First-principles data

r2SCAN+D3(BJ)-ATM gives C5H11NO5 [Cc] (at 6 gigapascals) a volume of 7 Å³ per atom. In experiments on C5H11NO5 (Cc) at ambient pressure, the volume is 8.36 Å³/atom (122 K, diffraction).